Formula  Symmetry  lab value  Method  Remark  Result
NpGa2Si  Cmcm  -  r2SCAN meta-GGA  -  largest atomic moment 3.62 μB; magnetisation 0.00 T; size of the spin polarisation at Fermi level 0.0 %; lead of parallel spins over the best other order -15 meV per magnetic atom
VMoPd6  P63/mmc  -  r2SCAN meta-GGA  -  largest atomic moment 1.88 μB; magnetisation 0.01 T; size of the spin polarisation at Fermi level 1 %; lead of parallel spins over the best other order -29.7 meV per magnetic atom
β-FeNaO2  -  ordered moment 4.2 μB (β, for Fe, 290 K); FeNaO2 (R-3m): saturation moment per atom 1.25 μB (in a saturating field, pulsed-field magnetization to 25 T)  DFT (PBE)  -  largest atomic moment 3.23 μB; magnetisation 0.00 T; lead of parallel spins over the best other order -605 meV per magnetic atom
LuMn5Bi6  P-3m1  -  r2SCAN meta-GGA  the magnetic order is undecided  largest atomic moment 4.32 μB; magnetisation 0.73 T; size of the spin polarisation at Fermi level 41 %; lead of parallel spins over the best other order 3 meV per magnetic atom
FeLi2O4  I-4  -  DFT (PBE)  -  largest atomic moment 1.14 μB; magnetisation 0.00 T; lead of parallel spins over the best other order -28.5 meV per magnetic atom
Co2F5  Immm  -  r2SCAN+U  -  largest atomic moment 3.10 μB; magnetisation 0.00 T; lead of parallel spins over the best other order -93 meV per magnetic atom
Al2Gd  P6_3/mmc  Al2Gd (Fd-3m): saturation moment per atom 2.37 μB  DFT (PBE)  -  largest atomic moment 7.15 μB; magnetisation 1.38 T; size of the spin polarisation at Fermi level 30 %; lead of parallel spins over the best other order 4 meV per magnetic atom
CrCoI4  P2_12_12  -  r2SCAN+U+rVV10  -  largest atomic moment 3.72 μB; magnetisation 0.00 T; lead of parallel spins over the best other order -31.4 meV per magnetic atom
Be5Co4V  P4/mmm  -  r2SCAN meta-GGA  -  largest atomic moment 0.76 μB; magnetisation 0.19 T; size of the spin polarisation at Fermi level 47 %; lead of parallel spins over the best other order 0.0 meV per magnetic atom
Pt3Mn2ZrSb3  Imm2  -  r2SCAN meta-GGA  -  largest atomic moment 4.26 μB; magnetisation 0.56 T; size of the spin polarisation at Fermi level 97 %; lead of parallel spins over the best other order 42 meV per magnetic atom
cubic Laves phase Ir2Ca  -  -  r2SCAN meta-GGA  -  largest atomic moment 0.25 μB; magnetisation 0.10 T; size of the spin polarisation at Fermi level 3 %; lead of parallel spins over the best other order 4.3 meV per magnetic atom
Na2EuTa2O7  I4/mmm  -  r2SCAN meta-GGA  -  largest atomic moment 6.70 μB; magnetisation 0.00 T; size of the spin polarisation at Fermi level 0.0 %; lead of parallel spins over the best other order -5 meV per magnetic atom
Ba2MnFeO5  Aem2  -  PBE+U  -  largest atomic moment 3.64 μB; magnetisation 0.00 T; lead of parallel spins over the best other order -60 meV per magnetic atom